{"compound": "tetragonal ScVFe2", "space_group": "P4/mmm", "method": "DFT-r2SCAN", "volume [Å³/atom]": 14.6}
{"compound": "orthorhombic CsTlTe5", "space_group": "Cmcm", "method": "r2SCAN+rVV10", "volume [Å³/atom]": 38.2}
{"compound": "triclinic Sn2SeS3", "space_group": "P-1", "method": "r2SCAN+rVV10", "volume [Å³/atom]": 24.2}
{"compound": "NaHgBr3", "space_group": "Pm-3m", "method": "DFT-r2SCAN", "volume [Å³/atom]": 34.0}
{"compound": "tetragonal Mg4VRh5", "space_group": "P4/mmm", "method": "DFT-r2SCAN", "volume [Å³/atom]": 14.5}
{"compound": "MnP-type NiSi", "space_group": "Pnma", "system": "+3% (001) biaxial strain", "method": "HSE12s", "remark": "doubtful: it relaxed to a cell whose proportions differ from the given one's by over 8%", "volume [Å³/atom]": 12.1, "experiment": "unstrained NiSi (Pnma): volume 12.15 Å³/atom (diffraction)"}
{"compound": "MgZn2As2", "space_group": "P-3m1", "method": "DFT-r2SCAN", "volume [Å³/atom]": 19.0}
{"compound": "dhcp Pd", "method": "DFT-r2SCAN", "volume [Å³/atom]": 15.0, "experiment": "Pd (Fm-3m): volume 14.71 Å³/atom (diffraction)"}
{"compound": "tetragonal LaCoRuSi2", "space_group": "I-4m2", "method": "DFT-r2SCAN", "volume [Å³/atom]": 17.0}
{"compound": "cubic ScZrRh2", "space_group": "Fm-3m", "method": "DFT-r2SCAN", "volume [Å³/atom]": 17.2}
{"compound": "hemimorphite (Zn4Si2O7(OH)2·H2O)", "method": "r2SCAN0", "volume [Å³/atom]": 11.4, "experiment": "volume 11.46 Å³/atom (70 K, diffraction)"}
{"compound": "tetragonal Cu3Ge", "space_group": "I4/mmm", "method": "DFT-r2SCAN", "volume [Å³/atom]": 12.3}
{"compound": "tetragonal CdZn3Mn4S8", "space_group": "P-4", "method": "DFT-r2SCAN", "volume [Å³/atom]": 21.1}
{"compound": "orthorhombic HfTi2Ge", "space_group": "Cmcm", "method": "DFT-r2SCAN", "volume [Å³/atom]": 17.7}
{"compound": "trigonal GaAl3N4", "space_group": "P3m1", "system": "P = 15 GPa", "method": "DFT-PBEsol", "volume [Å³/atom]": 10.0}
{"compound": "tetragonal RbAuH3", "space_group": "I4/mmm", "method": "DFT-r2SCAN", "volume [Å³/atom]": 16.2}
{"compound": "tetragonal NaGaO2", "space_group": "I-42d", "system": "-3% (100) biaxial strain", "method": "DFT (LDA)", "volume [Å³/atom]": 11.9, "experiment": "unstrained NaGaO2 (Pna21): volume 13.12 Å³/atom (diffraction)"}
{"compound": "monoclinic ScRu3Au", "space_group": "Cm", "method": "DFT-r2SCAN", "volume [Å³/atom]": 15.4}
{"compound": "tetragonal Tl2AsBi", "space_group": "I-42d", "system": "+1.2% (110) biaxial strain", "method": "DFT-PBEsol", "volume [Å³/atom]": 35.4}
{"compound": "tetragonal HgCu4", "space_group": "I4/m", "system": "uniaxial strain ε = -2% along [110]", "method": "SG4", "volume [Å³/atom]": 13.1}
{"compound": "cubic Ti6Ga2O", "space_group": "Fm-3m", "method": "DFT-r2SCAN", "volume [Å³/atom]": 14.7}
{"compound": "tetragonal Zn4SeSPo2", "space_group": "I-4", "method": "DFT-PBEsol", "volume [Å³/atom]": 25.3}
{"compound": "tetragonal AlGaTe2", "space_group": "P4/nmm", "system": "superlattice period 4 + 4", "method": "DFT-PBEsol", "volume [Å³/atom]": 24.5}
{"compound": "rhombohedral Ti5V6O16", "space_group": "R-3m", "method": "r2SCAN+U", "volume [Å³/atom]": 11.3}
{"compound": "monoclinic Fe7Co", "space_group": "P2/m", "method": "DFT-r2SCAN", "volume [Å³/atom]": 11.6}
{"compound": "tetragonal CaAl", "space_group": "I4/mmm", "method": "DFT-r2SCAN", "volume [Å³/atom]": 25.8}
{"compound": "hexagonal Ga2Sb", "space_group": "P63/mmc", "method": "DFT-HSE06", "volume [Å³/atom]": 21.8}
{"compound": "Co7Ge", "space_group": "Fm-3m", "method": "DFT-PBEsol", "volume [Å³/atom]": 10.6}
{"compound": "orthorhombic HfPt2Zn2", "space_group": "Fddd", "method": "DFT-r2SCAN", "volume [Å³/atom]": 16.4}
{"compound": "monoclinic SbOF", "space_group": "P21/m", "method": "r2SCAN+rVV10", "volume [Å³/atom]": 16.9, "experiment": "SbOF (Pnma): volume 16.62 Å³/atom (diffraction)"}
{"compound": "hexagonal GaAmO3", "space_group": "P63/mmc", "method": "DFT-r2SCAN", "volume [Å³/atom]": 13.3}
{"compound": "orthorhombic Ca3Pt3Ni2PdGe6", "space_group": "F222", "method": "DFT-r2SCAN", "volume [Å³/atom]": 18.0}